r2SCAN predicts that Ag2CuSbS4 (I-42m) has an α_V/3 at room temperature of 8.1 ppm/K, a linear thermal expansivity α averaged over the range 300–1000 K of 8.9 ppm/K, a coefficient of thermal expansion at room temperature in the full quasiharmonic approximation of 8.6 ppm/K, an electronic contribution to the CTE of 0.1 ppm/K, a mean Gruneisen coefficient γ(300 K) of 0.84 and a thermal pressure coefficient γ_V at room temperature of 1.5 MPa/K.
r2SCAN predicts that B2 zirconium cobalt has an α_V/3 at room temperature of 7.5 ppm/K, a linear thermal expansivity α averaged over the range 300–1000 K of 7.8 ppm/K, a coefficient of thermal expansion at room temperature in the full quasiharmonic approximation of 7.7 ppm/K, a mean Gruneisen coefficient γ(300 K) of 1.23, a thermal pressure coefficient γ_V at room temperature of 3.0 MPa/K and a zero-point lattice expansion ΔV/V of 0.30 % of volume.
r2SCAN+U predicts that Ni4BaO8 (R-3m) has an α_V/3 at room temperature of 6.0 ppm/K, a linear thermal expansivity α averaged over the range 300–1000 K of 7.4 ppm/K, a coefficient of thermal expansion at room temperature in the full quasiharmonic approximation of 6.1 ppm/K, a mean Gruneisen coefficient γ(300 K) of 0.76, a thermal pressure coefficient γ_V at room temperature of 1.6 MPa/K and a zero-point lattice expansion ΔV/V of 0.67 % of volume.
r2SCAN gives CuGeSiP3 (Cm) an α_V/3 at room temperature of 6.2 ppm/K, a linear thermal expansivity α averaged over the range 300–1000 K of 7.2 ppm/K, a coefficient of thermal expansion at room temperature in the full quasiharmonic approximation of 6.3 ppm/K, a mean Gruneisen coefficient γ(300 K) of 0.92, a thermal pressure coefficient γ_V at room temperature of 1.8 MPa/K and a zero-point lattice expansion ΔV/V of 0.56 % of volume.
r2SCAN predicts that In2Si2O7 (Fd-3m) has an α_V/3 at room temperature of 7.5 ppm/K, a linear thermal expansivity α averaged over the range 300–1000 K of 9.2 ppm/K, a coefficient of thermal expansion at room temperature in the full quasiharmonic approximation of 7.9 ppm/K, a mean Gruneisen coefficient γ(300 K) of 1.96, a thermal pressure coefficient γ_V at room temperature of 5.7 MPa/K and a zero-point lattice expansion ΔV/V of 0.81 % of volume.
r2SCAN gives beta-elemental tin (I41/amd) an α_V/3 at room temperature of 21.0 ppm/K, a coefficient of thermal expansion at room temperature in the full quasiharmonic approximation of 27.0 ppm/K, an electronic contribution to the CTE of 0.1 ppm/K, a mean Gruneisen coefficient γ(300 K) of 2.27, a thermal pressure coefficient γ_V at room temperature of 3.4 MPa/K and a zero-point lattice expansion ΔV/V of 0.40 % of volume. In experiments on it, the linear thermal expansion coefficient is 21.4 10⁻⁶/K (293 to 373 K) and the Grüneisen parameter is 2.11 (293 K).
r2SCAN gives Ni2MnAl (Fm-3m) an α_V/3 at room temperature of 9.9 ppm/K, a linear thermal expansivity α averaged over the range 300–1000 K of 10.8 ppm/K, a coefficient of thermal expansion at room temperature in the full quasiharmonic approximation of 10.3 ppm/K, an electronic contribution to the CTE of 0.1 ppm/K, a mean Gruneisen coefficient γ(300 K) of 1.50 and a thermal pressure coefficient γ_V at room temperature of 4.8 MPa/K.
r2SCAN gives hexagonal diamond elemental silicon an α_V/3 at room temperature of 2.8 ppm/K, a linear thermal expansivity α averaged over the range 300–1000 K of 3.8 ppm/K, a coefficient of thermal expansion at room temperature in the full quasiharmonic approximation of 2.8 ppm/K, a mean Gruneisen coefficient γ(300 K) of 0.49, a thermal pressure coefficient γ_V at room temperature of 0.79 MPa/K and a zero-point lattice expansion ΔV/V of 0.48 % of volume. Measurements on Si (Fd-3m) find a Grüneisen parameter of 0.45 (298 K). Measurements on Si (phase not stated) find a linear thermal expansion coefficient of 2.6 10⁻⁶/K (substrate, simulation input).
r2SCAN predicts that Zn7MgSe8 (F-43m) has an α_V/3 at room temperature of 7.8 ppm/K, a linear thermal expansivity α averaged over the range 300–1000 K of 8.3 ppm/K, a coefficient of thermal expansion at room temperature in the full quasiharmonic approximation of 8.1 ppm/K, a mean Gruneisen coefficient γ(300 K) of 0.86, a thermal pressure coefficient γ_V at room temperature of 1.4 MPa/K and a zero-point lattice expansion ΔV/V of 0.42 % of volume.
r2SCAN gives L10 iron palladium (P4/mmm) an α_V/3 at room temperature of 14.4 ppm/K, a coefficient of thermal expansion at room temperature in the full quasiharmonic approximation of 17.6 ppm/K, an electronic contribution to the CTE of 0.2 ppm/K, a mean Gruneisen coefficient γ(300 K) of 2.58, a thermal pressure coefficient γ_V at room temperature of 7.5 MPa/K and a zero-point lattice expansion ΔV/V of 0.48 % of volume.
r2SCAN predicts that C40 chromium disilicide (P6222) has an α_V/3 at room temperature of 7.5 ppm/K, a linear thermal expansivity α averaged over the range 300–1000 K of 8.7 ppm/K, a coefficient of thermal expansion at room temperature in the full quasiharmonic approximation of 7.7 ppm/K, a mean Gruneisen coefficient γ(300 K) of 1.65, a thermal pressure coefficient γ_V at room temperature of 4.7 MPa/K and a zero-point lattice expansion ΔV/V of 0.66 % of volume. Experimentally, it has a linear thermal expansion coefficient of 13 10⁻⁶/K (hexagonal) and a Grüneisen parameter of 2 (295 K, approximate).
r2SCAN gives γ-molybdenum monocarbide (P-6m2) an α_V/3 at room temperature of 4.0 ppm/K, a linear thermal expansivity α averaged over the range 300–1000 K of 5.3 ppm/K, a coefficient of thermal expansion at room temperature in the full quasiharmonic approximation of 4.1 ppm/K, a mean Gruneisen coefficient γ(300 K) of 1.52, a thermal pressure coefficient γ_V at room temperature of 4.3 MPa/K and a zero-point lattice expansion ΔV/V of 0.57 % of volume. In the lab, MoC (phase not stated) shows a linear thermal expansion coefficient of 5.67 10⁻⁶/K (298 to 1273 K).
r2SCAN+rVV10 gives stannite ZnCu2SiTe4 an α_V/3 at room temperature of 9.1 ppm/K, a linear thermal expansivity α averaged over the range 300–1000 K of 9.6 ppm/K, a coefficient of thermal expansion at room temperature in the full quasiharmonic approximation of 9.6 ppm/K, a mean Gruneisen coefficient γ(300 K) of 1.07, a thermal pressure coefficient γ_V at room temperature of 1.6 MPa/K and a zero-point lattice expansion ΔV/V of 0.42 % of volume.
r2SCAN predicts that ScY7O12 (C2/c) has an α_V/3 at room temperature of 6.9 ppm/K, a linear thermal expansivity α averaged over the range 300–1000 K of 8.1 ppm/K, a coefficient of thermal expansion at room temperature in the full quasiharmonic approximation of 7.1 ppm/K, a mean Gruneisen coefficient γ(300 K) of 1.34, a thermal pressure coefficient γ_V at room temperature of 3.1 MPa/K and a zero-point lattice expansion ΔV/V of 0.64 % of volume.